Table 6. First ionization energy of some elements
Element	IE (kJ/mol)
lutetium	524
hafnium	659
tantalum	728
tungsten	759
rhenium	756
osmium	814